Simulation summary

GaAsO$_3$ (P$\bar{1}$)
functional: r²SCAN+rVV10
net moment: 0.0 μB/atom

α-Sn (Fd-3m), +1.5% biaxial strain in the (001) plane
functional: PBEsol
density of states within about 0.2 eV of the Fermi level: 0.080 states/eV per atom
shear modulus (Hill average): 21.11 GPa
Young's modulus (Hill average): 53.74 GPa
energy relative to the unstrained cell: 2.453 meV/atom
mean in-plane stress, positive in tension: 0.893 GPa
Poisson's ratio (Hill average): 0.273
experimental value: unstrained Sn (I41/amd): shear modulus 20 GPa; unstrained Sn (beta (white tin), I41/amd): Poisson's ratio 0.33; unstrained Sn (tetragonal (white tin), I41/amd): Young's modulus 53 GPa

NaGdSiS$_4$ (P2$_1$2$_1$2$_1$)
functional: r2SCAN
volume: 24 Å³/atom

MgGa$_2$GeN$_4$ (I$\bar{4}$)
functional: r2SCAN
mean electron mass: 0.20 m_e

lanthanum rhodium boride LaRh$_3$B$_2$ (P6/mmm), (10$\bar{1}$1) face
functional: RPBE
adsorption energy of whole N2 in RPBE: -0.53 eV

VSiO$_3$(PO$_4$) (P1)
functional: r²SCAN+U
density: 3.32 g/cm³
energy above competing phases: 111 meV/atom

ScCuBe$_4$ intermetallic (P6/mmm)
functional: r2SCAN
volume: 11 Å³/atom

strontium beryllium silicide SrBeSi (P6$_3$/mmc)
functional: r2SCAN
density: 3.19 g/cm³
energy above competing phases: 43 meV/atom
cohesive energy: 3.75 eV/atom
states at Fermi level: 0.22 per eV per atom

Si10O19 (P1)
functional: r2SCAN
volume: 15 Å³/atom

rhodium iridium oxide RhIrO$_4$ (P$\bar{4}$2$_1$m)
functional: r2SCAN
energy of formation: -1.0 eV/atom

Pb2SnTaO6 (P4/mmm)
functional: PBEsol
density: 9.870 g/cm³
mean distance to the nearest neighbour: 2.179 Å
lattice constant a: 4.079 Å
lattice constant c: 8.191 Å
mean distance from the Sn site to its 6 nearest neighbours: 2.069 Å

lithium americium zirconium nitride Li$_4$AmZrN$_4$ (P$\bar{3}$m1)
functional: r2SCAN
density: 6.44 g/cm³
cohesive energy: 4.42 eV/atom
states at Fermi level: 0.09 per eV per atom

terbium nickel lead antimonide Tb$_2$Ni$_2$PbSb (P$\bar{4}$m2)
functional: r2SCAN
energy of formation: -0.7 eV/atom

ZrNF (R$\bar{3}$m)
functional: r²SCAN+D4
density: 5.87 g/cm³
energy above competing phases: 36 meV/atom

RuSi$_4$P$_4$ (P1)
functional: r2SCAN
electronic permittivity: 13.47
lowest optical vibration: 202 cm⁻¹
highest vibration at Γ, with the longitudinal shift: 534 cm⁻¹
largest principal refractive index: 3.72
mean Born charge of Ru: -5.40 e

2H-SnS$_2$ (P$\bar{3}$m1), -0.5% (0001) biaxial strain
functional: B3LYP
calculated smallest direct gap: 3.088 eV
experimental value: unstrained SnS2 (CdI2 type, P-3m1): smallest direct gap 2.88 eV (single crystal, forbidden direct transitions, optical absorption)

PdGaO2 (R-3m)
functional: r²SCANh
density: 7.73 g/cm³

cesium bismuth chloride Cs$_2$BiCl$_6$ (Fm$\bar{3}$m)
functional: r²SCAN+rVV10
volume: 31 Å³/atom

SrGaSiH (P3m1), +2% biaxial strain in (0001), no Poisson relaxation
functional: r²SCAN+D3(BJ)
mean electron mass: 0.27 m_e

lithium boride LiB (R$\bar{3}$m)
functional: r2SCAN
density: 1.29 g/cm³
energy above competing phases: 41 meV/atom
cohesive energy: 4.08 eV/atom
states at Fermi level: 0.15 per eV per atom

magnesium niobium oxide MgNb$_2$O$_4$ (Pnnm)
functional: r2SCAN
volume: 11 Å³/atom

Rh3Tl2Pb (P-6m2)
functional: r2SCAN
volume: 21 Å³/atom

LaAl$_6$ intermetallic (Pm$\bar{3}$m)
functional: PBEsol
volume: 31 Å³/atom

LuYO3 (R3c)
functional: r2SCAN
net moment: 0.0 μB/atom

ordered W$_{0.5}$Mo$_{0.5}$O$_3$ (Cmm2)
functional: PBE
remark: doubtful
hole mass (harmonic mean over directions): 1.737 m_e

MoO3, P substituting for O (site 1 of 3) in a sheet, 4.17% P
functional: PBEsol
height between the outermost atoms: 6.707 Å
mean distance from the doped site to its nearest neighbour: 2.216 Å
change in area per atom: 0.375 %

LaAlSi (I41md)
functional: r2SCAN
energy of formation: -0.7 eV/atom

iron sulfide FeS (P4/nmm), Sb$_\text{S}$, doped with 12.5% antimony
functional: rev-vdW-DF2
density of states within about 0.4 eV of the Fermi level: 0.734 states/eV per atom

InAl$_2$P$_2$As (P3m1), (11$\bar{2}$0) face, 8.0 Å thick
functional: GLLB-SC
calculated smallest direct gap: 2.742 eV

calcite-type InBO$_3$ (R$\bar{3}$c)
functional: r²SCAN+rVV10
density: 5.54 g/cm³
cohesive energy: 5.84 eV/atom

CsAgSiCl$_6$ (P$\bar{4}$2$_1$m)
functional: r²SCAN+rVV10
net moment: 0.0 μB/atom

K2NiF4-type Sr$_2$TiO$_4$
functional: HSE06
calculated band gap: 3.5 eV
experimental value: band gap 3.33 eV (Ruddlesden-Popper n=1 layered perovskite, tetragonal, powder, UV-Vis diffuse reflectance)